Computed values

## antifluorite sodium oxide, at 15 GPa
WC results
calculated min. direct gap: 2.813 eV

## RbMg2IO6 (space group P-31m)
DFT (PBE) results
heat of formation: -1.57 eV per atom

## B2 AlIr, ε_biax = -1.5% in the (001) plane
PET-OMat-S (machine-learned potential) results
frequency of the lowest Γ-point optical mode (negative values denote imaginary frequencies): 283.1 1/cm

## 3R-calcium disilicide (space group R-3m), -1.2% [11-20] uniaxial strain
DFT (PBEsol) results
lattice parameter c: 15.69 angstrom
density ρ: 2.452 g cm⁻³
mean NN distance: 2.613 angstrom
minimum distance from Ca to its nearest neighbors: 3.051 angstrom
maximum distance from Ca to its first-shell neighbors: 3.102 angstrom
average strain perpendicular to the loading direction: 0.257 %
expt.: unstrained CaSi2 (3-layer polytype, R-3m): a = 3.825, c = 15.882 Å (powder X-ray diffraction); unstrained CaSi2 (C12, R-3m): density 2.5 g/cm³

## tetragonal Al2BInN4 (space group P-42m), +1% [001] uniaxial strain
DFT (PBEsol) results
average strain perpendicular to the loading direction: -0.317 %

## tetragonal GeSi3 (space group P-4m2), ε_biax = -1.6% in the (001) plane
GW (G0W0 from PBE) results
calculated min. direct gap: 1.156 eV

## WSSe (space group P-3m1), sheet, 3 layers
PET-OMAD-S+D3(BJ) (machine-learned potential) results
energy of cleavage: 0.95 J/m^2

## cubic SrTe4Y3 (space group Pm-3m)
r2SCAN, for the best-conducting or the mean polarisation results
lowest plasmon energy ħω_p (highest-conductivity or averaged polarization): 2.02 eV

## trigonal Re2Ta (space group P-3m1)
DFT (PBEsol) results
direction-averaged ρλ: 5.811 10⁻¹⁶ Ω m²
in-plane ρ0 × λ (⊥ c): 5.416 10⁻¹⁶ Ω m²
ρλ product along [001]: 6.804 10⁻¹⁶ Ω m²
Hill-averaged Poisson ratio: 0.309
longitudinal sound velocity vl (polycrystalline): 5.096 km s⁻¹
transverse acoustic velocity vT in polycrystalline form: 2.679 km s⁻¹

## CrVF5 (space group C2/c)
r2SCAN+U+rVV10 results
density ρ: 3.69 g cm⁻³
decomposition energy (negative if stable): 58 meV atom⁻¹

## Fe2O3 (space group P-31c)
hybrid DFT (HSE06) results
calculated VBM–CBM gap: 3.08 eV
expt.: Fe2O3 (α): band gap 2.2 eV (n-type)

## wurtzite magnesium telluride
r2SCAN, static, by perturbation theory results
powder-averaged static SHG coefficient: 5.25 pm/V
largest static nonlinear optical coefficient d for parallel polarisations: 9.35 pm/V

## TaBO4 (space group I41/amd)
DFT (PBE) results
volume: 9.1 Å³/atom
expt.: volume 8.82 Å³/atom (diffraction)

## L21 AlNi2Ta
DFT (r2SCAN) results
density ρ: 10.34 g cm⁻³
decomposition energy (negative if stable): 13 meV atom⁻¹
E_coh: 5.69 eV per atom
D(EF): 0.51 per eV per atom

## hexagonal BiPd2Sb (space group P-6m2)
linear response in PBEsol results
electron-phonon coupling strength: 0.51

## tetragonal F4Li4MnO (space group P4/nmm)
r2SCAN+U results
density ρ: 3.24 g cm⁻³
decomposition energy (negative if stable): 38 meV atom⁻¹